- LiGaO2 (Fd-3m): r²SCAN volumetric mass density 5.16 g/cc, E_hull (compound itself excluded from the hull) 40 meV/atom, cohesive energy (E_coh) 4.70 eV per atom; vs observed: LiGaO2 (orthorhombic, point group mm2, Pna21): density = 4.187 g/cm³ (single crystal)
- orthorhombic Ca2Si: PBEsol volumetric mass density 2.256 g/cc, mean nearest-neighbour (NN) spacing 2.997 Å, a 7.457 Å, lattice parameter b 4.786 Å, lattice parameter c 8.931 Å, mean radius of the first coordination shell around the calcium site 3.057 Å; vs observed: density = 2.17 g/cm³ (PbCl2 type), a = 7.691, b = 4.817, c = 9.048 Å (powder, diffraction, on the paper's own axes)
- cubic K3Sb (Fm-3m): r²SCAN volumetric mass density 2.626 g/cc, mean nearest-neighbour (NN) spacing 3.662 Å, a 8.456 Å, mean bond length between the K site and its 8 nearest neighbours 3.662 Å; vs observed: density = 2.59 g/cm³ (cubic, BiF3 type, X-ray density), a = 8.493 Å (cubic, BiF3 type)
- La2Pt (Pnma): PBEsol volumetric mass density 9.52 g/cc, DOS at EF 1.02 per eV per atom
- SbTeI (C2/m): optB86b-vdW volumetric mass density 5.90 g/cc, E_hull (compound itself excluded from the hull) 8 meV/atom; vs observed: SbTeI (orthorhombic): density = 5.96 g/cm³ (X-ray density)
- Hf2TiSnC2O2 (Pm), superlattice with 1/1 periodicity: r²SCAN volumetric mass density 7.996 g/cc, mean nearest-neighbour (NN) spacing 2.105 Å, a 6.058 Å, lattice parameter b 3.198 Å, lattice parameter c 6.335 Å, cell angle beta (conventional cell) 101.2 deg
- SrMoN2 (P63/mmc): r²SCAN volumetric mass density 7.13 g/cc, cohesive energy (E_coh) 5.03 eV per atom, DOS at EF 0.02 per eV per atom
- MgPdAs (P63/mmc): r²SCAN volumetric mass density 6.57 g/cc, cohesive energy (E_coh) 3.37 eV per atom, DOS at EF 0.48 per eV per atom